{"formula": "Li4ZnP2", "sg": "R-3m", "xc": "a learned potential, quasi-harmonic to first order, on a structure that the potential relaxed and DFT didn't", "orientationally averaged coefficient of linear thermal expansion α at 300 K from a machine-learned interatomic potential [ppm/°C]": 26.7, "MLIP-predicted mode-averaged Gruneisen parameter at T = 300 K": 1.70, "thermal pressure coefficient αK_T at 300 K (MLIP) [MPa/K]": 4.16, "axial thermal expansivity along a at T = 300 K using a machine-learned force field [ppm/°C]": 27.7, "linear thermal expansion coefficient along the b axis at 300 K from a machine-learned potential [ppm/°C]": 27.7, "linear thermal expansion coefficient αc at 300 K calculated with a machine learning interatomic potential [ppm/°C]": 24.5}
{"formula": "MnIF7", "sg": "#129", "xc": "r2SCAN", "theoretical density [g/cm³]": 4.07, "cohesive energy (E_coh) [eV/atom]": 3.18}
{"formula": "Li2HgAl", "sg": "F-43m", "xc": "PBEsol", "electrical resistivity at 300 K [μΩ cm]": 7}
{"formula": "Y2PdTe2", "sg": "P-4m2", "xc": "r²SCAN+rVV10", "formation enthalpy [eV/atom]": -1.3}
{"formula": "θ-TaN", "sg": "#187", "case": "+1.5% uniaxial strain along [1-100]", "xc": "PET-OMat-S (machine-learned potential)", "frequency of the lowest Γ-point optical mode (negative values denote imaginary frequencies) [cm⁻¹]": 487.3}
{"formula": "CsRbSnClF3", "sg": "Pnma", "xc": "r²SCAN+rVV10", "mean atomic volume [Å3/atom]": 24}
{"formula": "Sr2AlVO6", "sg": "Fm-3m", "xc": "r2SCAN", "electronic part of the relative permittivity (εel)": 5.55, "frequency of the softest optical mode at the Brillouin-zone center [cm⁻¹]": 131, "highest zone-centre vibrational frequency including the LO shift [cm⁻¹]": 813, "average frequency ω_avg of the polar lattice vibrations [cm⁻¹]": 232}
{"formula": "YNiAl5Si", "sg": "R3m", "xc": "PBE", "mean atomic volume [Å3/atom]": 19}
{"formula": "tetragonal WSi2", "case": "(110) slab, 15.9 Å film", "xc": "PBE", "density of electronic states g(E) within roughly 0.2 eV on either side of the Fermi level [states/eV per atom]": 0.400}
{"formula": "InGa2SbAs2", "sg": "#156", "case": "(11-20) slab, 10.7 Å film", "xc": "MACE-MPA-0 (machine-learned potential)", "surface energy [J/m²]": 0.5}
{"formula": "Th6InAlC2", "sg": "Fm-3m", "xc": "r2SCAN", "shear modulus G [GPa]": 54.9, "Young modulus [GPa]": 137}
{"formula": "BaAuSn2Ge", "sg": "#107", "xc": "PBE", "theoretical density [g/cm³]": 7.88, "signed distance to the hull of all other phases (positive above) [meV/atom]": 6, "cohesive energy (E_coh) [eV/atom]": 3.50, "electronic density of states at the Fermi level N(EF) [per eV per atom]": 0.25}
{"formula": "β-SiC", "case": "+1% uniaxial strain along [110]", "xc": "PBEsol", "bulk modulus B [GPa]": 216, "measured": "unstrained SiC (cubic, F-43m): bulk modulus = 210 GPa (293 K, polycrystal average from single-crystal data)"}
{"formula": "CoGeF8", "sg": "#14", "xc": "r²SCAN+U", "mean atomic volume [Å3/atom]": 12}
{"formula": "cubic CdTe", "case": "-1% biaxial strain in the (001) plane", "xc": "PBEsol", "frequency of the lowest Γ-point optical mode (negative values denote imaginary frequencies) [cm⁻¹]": 142.7}
{"formula": "VMnSb4", "sg": "#97", "xc": "r2SCAN", "magnetic moment [μB/atom]": 0.3}
{"formula": "ordered K0.5Na0.5HgF3", "sg": "#26", "xc": "r2SCAN", "signed distance to the hull of all other phases (positive above) [meV/atom]": 28}
{"formula": "ThB2", "sg": "#191", "xc": "r2SCAN", "r2SCAN resistivity of a square wire of width 8 nm at 300 K [μΩ cm]": 24.5}
{"formula": "AlB2N3", "sg": "#119", "xc": "MS2", "remark": "doubtful", "hole effective mass mh* harmonically averaged over directions [m₀]": 0.777}
{"formula": "CdBr2", "sg": "#186", "xc": "r²SCAN+D4", "mean atomic volume [Å3/atom]": 29}
{"formula": "MgGeO3 ilmenite", "xc": "HSE06@PBE", "theoretical Eg [eV]": 5.7, "measured": "MgGeO3 (Pbca): optical gap = 5.68 eV (polycrystal, 295 K, diffuse reflectance)"}
{"formula": "VSiN3", "sg": "#9", "xc": "evGW0 from r²SCAN", "minimum direct band gap (evGW0) [eV]": 2.81}
{"formula": "ScO(OH)", "sg": "#36", "xc": "r2SCAN", "formation enthalpy [eV/atom]": -2.8, "measured": "ScO(OH) (orthorhombic): formation enthalpy = -1093.3 kJ/mol (298 K)"}
{"formula": "La3Pd3SbP2", "sg": "#186", "xc": "r2SCAN", "magnetic moment [μB/atom]": 0.0}